First-principles data

When Rb2ZnSnBr6 [R-3, No. 148] is calculated with r2SCAN+rVV10, the heat of formation is -1.33 eV per atom.
We ran BLYP on Ruddlesden-Popper Sr2TiO4 and found that its heat of formation is -3.18 eV per atom. In experiments on it, the formation enthalpy is -2288 kJ/mol (298 K, Kubaschewski's thermochemical tables).